First-principles data

crystal & space group & experiment & theory & average volume per atom [Å³ per atom] \\
\hline
La4Pt3 & I-43d & - & DFT (r2SCAN) & 27.4 \\
WMoCGe & No. 156 & - & DFT (LDA) & 12.5 \\
InGaPAs & No. 156 & - & DFT-PBEsol & 24.0 \\
CsRbBr5Cl & No. 4 & - & r²SCAN+rVV10 & 36.5 \\
Rb2CdGeO4 & No. 82 & - & DFT (r2SCAN) & 17.8 \\
HgMgS2 & No. 8 & - & PET-OMAD-S (machine-learned potential) & 23.9 \\
La3Ir2C2Sb & No. 47 & - & r²SCAN+rVV10 & 21.9 \\
B2 TiOs & Pm-3m & volume = 14.61 Å³/atom (diffraction) & PBEsol+SOC & 14.4 \\
BaAg2P4 & No. 70 & - & DFT (r2SCAN) & 24.0 \\
W7Ti & P-4m2 & - & DFT-PBE & 16.4 \\
GaYN2 & No. 123 & - & DFT-PBE & 12.9 \\
GaAlF4 & No. 123 & - & r²SCAN+rVV10 & 13.2 \\